DFT results

GFN1-xTB (tight binding) run on rock-salt TiN [Fm-3m], +0.8% uniaxial strain along [111] finished: volume = 9.2 Å³/atom; vs observed: unstrained TiN (Fm-3m): volume = 9.51 Å³/atom (diffraction)
PET-MAD-S 1.6 (machine-learned potential) run on InAu2Sb [P-6m2, hexagonal] finished: volume = 22.6 Å³/atom
PBE run on MgTa2Rh4Ir4 [P4/mmm, tetragonal] finished: volume = 15.8 Å³/atom
r²SCAN run on RuCoNiSi6 [I4mm, tetragonal] finished: volume = 13.4 Å³/atom
PBEsol run on CsPt2O4 [I41/a] finished: volume = 16.9 Å³/atom
PBEsol run on Cu3S2 [P-42_1m, tetragonal] finished: volume = 14.9 Å³/atom
r²SCAN run on Mn3Cu6Ge4 [P6/mmm, hexagonal] finished: volume = 14.3 Å³/atom
r²SCAN run on C2N4S2 [C2/m] finished: volume = 16.3 Å³/atom
r²SCAN run on ZrNb5Ga2 [P-4m2] finished: volume = 17.7 Å³/atom
r2SCAN+rVV10 run on Ti5Sn2S12 [C2/m, monoclinic] finished: volume = 21.6 Å³/atom
r²SCAN run on Zn(SeCN)2 (zinc selenocyanate) [P2_12_12_1, orthorhombic] finished: volume = 23.9 Å³/atom
PET-OMAD-S (machine-learned potential) run on TaO (tantalum monoxide) [Pm-3m, cubic] finished: volume = 12.2 Å³/atom; vs observed: TaO (Fm-3m): volume = 10.50 Å³/atom (diffraction)
r2SCAN+rVV10 run on Cs2PtI4 [P4_2/mnm, tetragonal] finished: volume = 48.3 Å³/atom
r2SCAN+rVV10 run on InI3 (indium(III) iodide) [R-3, rhombohedral] finished: volume = 39.0 Å³/atom
PBEsol run on Lu2YS4 [Cmmm] finished: volume = 21.7 Å³/atom
GFN1-xTB (tight binding) run on zinc-blende GaP [F-43m], +0.8% biaxial strain in the (001) plane finished: volume = 22.7 Å³/atom; vs observed: unstrained GaP (F-43m): volume = 20.24 Å³/atom (diffraction)
r²SCAN run on PdIn2Te4 [I4/m, tetragonal] finished: volume = 33.6 Å³/atom
r²SCAN run on MoTc3Al2B4 [Amm2, orthorhombic] finished: volume = 10.4 Å³/atom
HSEsol run on Cs2AlH3 [P6_3mc, hexagonal] finished: volume = 26.0 Å³/atom
r²SCAN run on GeSi3 [P3m1, trigonal], biaxially strained by +0.8% in the (0001) plane finished: volume = 21.0 Å³/atom
PET-OMAD-S (machine-learned potential) run on BaSrTe2 [P4/mmm, tetragonal] finished: volume = 39.2 Å³/atom
r2SCAN+U run on Cs2Co2O5 [P6_3, hexagonal] finished: volume = 21.8 Å³/atom
r²SCAN run on Li3SbO4 (lithium orthoantimonate) [C2/m, monoclinic] finished: volume = 9.3 Å³/atom; vs observed: Li3SbO4 (P2/c): volume = 9.49 Å³/atom (293 K, diffraction)
WC run on zincblende zinc sulfide [F-43m, cubic] finished: volume = 19.2 Å³/atom; vs observed: volume = 19.84 Å³/atom (diffraction)